First-principles data

- BiSCl (Pnma, no. 62): r2SCAN+rVV10 calculated E_gap 2.15 eV [measured: band gap 1.9 eV (powder)]
- RbBH4 (Fm-3m, no. 225): HSE06 calculated minimum direct band gap 6.78 eV
- KSrBr3 (R-3): HSE06 calculated E_gap 5.81 eV
- Na2MgSnSe4 (Pmn21): r2SCAN+rVV10 crystallographic density D_x 3.54 g cm⁻³, atomisation energy per atom 3.32 eV per atom